Computed values

Compound & Space group & Case & observed & Method & Remark & Result \\
\hline
Rb$_4$U$_3$PuO$_{12}$ & C2/m & - & - & r2SCAN+U & - & ΔE$_{hull}$ 29 meV atom⁻¹; theoretical density 7.57 g/cc \\
thortveitite-type In$_2$Si$_2$O$_7$ & - & neutral indium vacancy defect (Vac$_{\mathrm{In}}$), In-rich regime & - & DFT-r2SCAN & - & unrelaxed formation energy E$_f$ 11.58 eV; change in total magnetic moment 3 μ_B \\
Be$_4$Te$_3$Se & P-4m2 & beryllium vacancy defect (Vac$_{\mathrm{Be}}$), 2g (0, 0.5, 0.61) & - & DFT-HSE06 & further charges may be stable & (−/2−) thermodynamic transition level above the valence band edge 0.79 eV; (−/2−) thermodynamic transition level below the conduction band edge 1.84 eV \\
CsKCaCl$_4$ & I4mm & - & - & r2SCAN+rVV10 & - & ΔE$_{hull}$ 54 meV atom⁻¹; cohesive energy 3.83 eV/atom; theoretical density 2.54 g/cc \\
La$_{11}$Cr$_4$ThN$_{20}$ & P422 & - & - & DFT-r2SCAN & - & theoretical density 7.08 g/cc; signed distance to the hull of all other phases (positive above) 15 meV atom⁻¹; cohesive energy 5.82 eV/atom; density of states at the Fermi energy 0.19 per eV per atom \\
C$_5$H$_6$IN$_3$O$_2$ & P2$_1$2$_1$2$_1$ & 2 GPa & C5H6IN3O2 (P212121) at ambient pressure: volume 12.28 Å³/atom (173 K, diffraction) & HSE06+D3(BJ) & - & V/N 10.8 Å3/atom \\
Bi$_2$Mo$_3$O$_{12}$ & P2$_1$/c & molybdenum self-interstitial (Mo$_{\mathrm{i}}$) & - & r2SCAN with HSE06 band edges & further charges may be stable & (6+/5+) thermodynamic transition level above the valence band edge 1.46 eV; (6+/5+) thermodynamic transition level below the conduction band edge 2.22 eV; (5+/3+) thermodynamic transition level above the valence band edge 2.30 eV; (5+/3+) thermodynamic transition level below the conduction band edge 1.39 eV; (3+/2+) thermodynamic transition level above the valence band edge 2.58 eV; (3+/2+) thermodynamic transition level below the conduction band edge 1.10 eV \\
Ca$_3$SnF$_2$ & Cmcm & - & - & HSE06 + spin-orbit coupling & - & relaxation-time-normalized electrical conductivity of the undoped crystal at 900 K 0.0026 ×10¹⁸ per Ω m s \\
Cs2CuCl4 & Pnma & - & - & r2SCAN+rVV10 & - & ratio of bulk modulus to shear modulus 2.68; longitudinal wave speed c$_L$ 2.66 km s⁻¹; speed of sound (transverse waves) 1.33 km s⁻¹; average sound velocity 1.49 km s⁻¹; characteristic Debye temperature Θ 140 K; minimum lattice thermal conductivity κ$_{min}$ 0.30 W/(m K) \\
ThTi$_2$O$_6$ & C2/c & - & - & DFT-HSE06 & - & electronic contribution to the dielectric constant 4.79; lowest optical phonon frequency ω$_{opt}$(Γ) 75 cm^-1; highest optical phonon frequency for q → 0 including the nonanalytic term 833 cm^-1 \\
Li$_3$As & P6$_3$/mmc & - & - & G0W0 with spin-orbit coupling & - & calculated band gap 1.67 eV \\
TlCuHfSe$_3$ & Cmcm & - & - & DFT-r2SCAN & - & c$_V$(298 K) 0.212 J/g·K \\
Sr$_2$Cu$_3$Si$_2$ & C2/m & - & - & DFT-r2SCAN & - & bandwidth of hyperbolic dispersion 0.00 eV; avg. Im ε$_{inter}$ for λ from 800 to 2500 nm 23 \\
MgCu$_2$InGaS$_5$ & Cm & - & - & DFT (LDA) & doubtful: it includes the strain energy of another functional's geometry & mixing energy relative to MgCu$_2$In$_2$S$_5$ and MgCu$_2$Ga$_2$S$_5$ in the Cm structure 2.172 meV atom⁻¹ \\
Y$_3$InO$_6$ (21-34) & R-3 & - & - & band alignment in G0W0 (on r2SCAN's bands) & - & ionisation energy of the most stable surface (G₀W₀) 6.82 eV; surface electron affinity from one-shot GW 1.06 eV \\
CuScTe$_2$ & R3m & - & - & r2SCAN+rVV10 & - & vibrational free energy at 50 K 24 meV atom⁻¹; vibrational free energy at 100 K 18 meV atom⁻¹; vibrational free energy at 200 K -6 meV atom⁻¹; vibrational free energy at 298 K -41 meV atom⁻¹; vibrational free energy at 600 K -194 meV atom⁻¹; vibrational free energy at 1000 K -456 meV atom⁻¹ \\
KBa$_2$P$_5$O$_{15}$ & Pc & - & - & DFT-r2SCAN & signs depend on the cell's orientation & ionic Pockels coefficient r11 -0.61 pm/V; ionic Pockels coefficient r13 -0.43 pm/V; ionic Pockels coefficient r23 -0.36 pm/V; ionic Pockels coefficient r53 0.41 pm/V; ionic Pockels coefficient r33 0.02 pm/V; ionic Pockels coefficient r42 -0.25 pm/V \\
RbLiCd3O4 & Cm & +0.5% uniaxial strain along [010] & - & DFT-HSE06 & - & lattice parameter along the a axis 11.99 angstrom; cell parameter along the b axis 3.700 angstrom; unit cell dimension c 8.687 angstrom; theoretical density 5.832 g/cc; average nearest-neighbor distance ⟨d$_{NN}$⟩ 2.180 angstrom; shortest Li nearest-neighbour distance 1.968 angstrom \\
Ho3Ru2Ge3 & Cmcm & (100) surface, ending in Ho3Ru2Ge3 over Ho3Ru2Ge3 & - & DFT-r2SCAN & - & outward displacement of the outermost Ru atoms relative to the slab centre -0.10 angstrom \\
Ca2Co3Au & R-3m & - & - & r2SCAN+rVV10 & - & elastic stiffness c13 44.99 GPa; elastic stiffness c33 142.4 GPa; elastic stiffness c44 35.34 GPa; maximum spin magnetic moment on a single atom 1.680 μ_B; element-resolved orbital moment for the most magnetic element 0.071 μ_B; Poisson's ratio ν$_H$ in the Hill approximation 0.286 \\
fluoro-tremolite Ca$_2$Mg$_5$Si$_8$O$_{22}$F$_2$ & - & - & - & DFT-r2SCAN & - & Ca root mean square displacement (1D RMSD) at 0 K 0.049 angstrom; Mg root mean square displacement (1D RMSD) at 0 K 0.049 angstrom; Si root mean square displacement (1D RMSD) at 0 K 0.040 angstrom; O root mean square displacement (1D RMSD) at 0 K 0.054 angstrom; F root mean square displacement (1D RMSD) at 0 K 0.058 angstrom \\
Na$_2$BaMg(PO$_4$)$_2$ & P-3 & - & - & diffusion Monte Carlo on cohesion (with LDA's fixed nodes, against r2SCAN) & - & DMC correction to the cohesive energy 0.01 eV/atom \\
Ga$_3$AlSb$_2$As$_2$ & Fmm2 & - & - & DFT-r2SCAN & - & m$_h$* (harmonic average over directions) 0.110 m_0 \\
ReNCl4 & I4 & - & - & HSE06 + spin-orbit coupling & - & intrinsic S at T = 900 K (DOS scattering model) -663 μV/K \\
Ba$_3$Al$_3$P$_5$ (01-12) & R-3c & top layer Al, then P and Ba, from the bulk band edges & - & DFT-HSE06 & - & surface ionization energy 4.39 eV \\
amorphous Sb40Se47S13 & - & - & - & r2SCAN+rVV10 & a learned potential made the glass & mass per unit volume 5.01 g/cc \\
γ-Li$_3$PO$_4$ & - & - & volume 9.93 Å³/atom (diffraction) & DFT-r2SCAN & - & V/N 9.8 Å3/atom \\
ErBiW$_2$O$_9$ & Pnma & - & volume 13.79 Å³/atom (293 K, diffraction) & BLYP & - & V/N 14.5 Å3/atom \\
K4RuO4 & C2/m & - & - & DFT-HSE06 & - & total magnetic moment per atom 0.22 Bohr magnetons per atom \\
C$_8$H$_2$Mn$_2$O$_6$ & R-3 & - & - & r2SCAN+rVV10 and HSE06 & - & band center of the strongest IR absorption 1421 cm^-1; integrated IR intensity (strongest peak) 2644 km/mol; sum of IR intensities 11060 km/mol; maximum polar LO phonon wavenumber 3193 cm^-1 \\
LaMg$_9$Al$_3$ & C2/m & - & - & DFT-r2SCAN & metallic, and in good metals electrons carry most of the heat & ratio of bulk modulus to shear modulus 1.41; longitudinal wave speed c$_L$ 6.13 km s⁻¹; speed of sound (transverse waves) 3.70 km s⁻¹; average sound velocity 4.09 km s⁻¹; characteristic Debye temperature Θ 434 K; minimum lattice thermal conductivity κ$_{min}$ 0.96 W/(m K) \\
Zr$_3$Ni$_3$Zn & Cmcm & - & - & DFT-r2SCAN & - & C$_{abs}$/V of a small sphere in water (400–700 nm) 16 μm²/μm³; C$_{abs}$/V of a small sphere in water (700–1350 nm) 4.8 μm²/μm³ \\